Computed values

* orthorhombic Y3O2(SeO3)2Cl (Pnma): r²SCAN isochoric heat capacity (50 K) 52 J/(mol K), isochoric heat capacity (100 K) 133 J/(mol K), isochoric heat capacity (200 K) 227 J/(mol K), isochoric heat capacity (298 K) 274 J/(mol K), isochoric heat capacity (600 K) 325 J/(mol K), isochoric heat capacity (1000 K) 340 J/(mol K)
* Zr3Ni2AuAl3 (P-62m): r²SCAN energy above hull 61 meV/atom, cohesive energy 5.15 eV/atom, states at Fermi level 0.48 per eV per atom, unenhanced Sommerfeld coefficient 10.26 mJ/(mol K²), density 7.34 g/cm³, formation energy with spin-orbit coupling -0.653 eV/atom
* MgRu2O5 (Pmn21): PET-OMat, harmonic, at constant volume, on a structure that the potential relaxed and DFT didn't harmonic heat capacity at 298 K by a learned potential 147.2 J/(mol K)
* orthorhombic MgCu5 (Cmmm): r²SCAN energy above hull 48 meV/atom, cohesive energy 3.55 eV/atom, states at Fermi level 0.29 per eV per atom, unenhanced Sommerfeld coefficient 4.14 mJ/(mol K²), density 7.63 g/cm³
* monoclinic Ba3Cu2Au4 (C2/m): r²SCAN energy above hull 28 meV/atom, cohesive energy 3.66 eV/atom, states at Fermi level 0.34 per eV per atom, unenhanced Sommerfeld coefficient 7.29 mJ/(mol K²), density 9.02 g/cm³, formation energy with spin-orbit coupling -0.587 eV/atom
* Zr4C3O (Cmmm): r²SCAN energy above hull 6 meV/atom, cohesive energy 7.58 eV/atom, states at Fermi level 0.22 per eV per atom, unenhanced Sommerfeld coefficient 4.24 mJ/(mol K²), density 6.75 g/cm³
* B0.47Al0.33Si0.2O1.6 glass: r2SCAN+rVV10 (remark: a learned potential made the glass) vibrational entropy at 300 K 1.61 k_B per atom, zero-point energy 112 meV/atom
* orthorhombic YCoAl2 (Cmcm): PBEsol+DMFT electronic heat capacity coefficient γ 8.616 mJ/(mol K²)
* Cr2CAs (P63/mmc): r²SCAN energy above hull 71 meV/atom, cohesive energy 4.50 eV/atom, states at Fermi level 0.41 per eV per atom, unenhanced Sommerfeld coefficient 3.92 mJ/(mol K²), density 6.64 g/cm³
* monoclinic Ti8V2Ir (C2/m): r²SCAN energy above hull 13 meV/atom, cohesive energy 5.14 eV/atom, states at Fermi level 0.78 per eV per atom, unenhanced Sommerfeld coefficient 20.1 mJ/(mol K²), density 6.30 g/cm³, formation energy with spin-orbit coupling -0.232 eV/atom
* monoclinic CuRh2Se4 (C2/m): r²SCAN energy above hull 83 meV/atom, cohesive energy 3.95 eV/atom, states at Fermi level 0.50 per eV per atom, unenhanced Sommerfeld coefficient 8.19 mJ/(mol K²), density 7.43 g/cm³ [measured: CuRh2Se4 (Fd-3m): Sommerfeld coefficient 21.07 mJ/(mol K²) (at up to 6 K, from the heat capacity, on a polycrystal)]
* monoclinic cobalt ditelluride (CoTe2) (C2/m): PBEsol+DMFT electronic heat capacity coefficient γ 3.987 mJ/(mol K²) [measured: CoTe2 (Pnnm): Sommerfeld coefficient 12.45 mJ/(mol K²) (below 7 K, from the heat capacity, on a single crystal)]